Reported measurements

[experimental] Fe3O4 (Fd-3m, 56 atoms per cell, diffraction): unit cell volume = 592.4 Å³, or 10.58 Å³ per atom
[experimental] Eu(MnGe)2 (I4/mmm, 10 atoms per cell): unit cell volume = 197 Å³, or 19.70 Å³ per atom
[experimental] Ti3NiS6 (R-3, hexagonal axes, 30 atoms per cell, diffraction): unit cell volume = 508.4 Å³, or 16.95 Å³ per atom
[experimental] Li2B4O7 (tetragonal, I41cd, 104 atoms per cell): unit cell volume = 923.8 Å³, or 8.88 Å³ per atom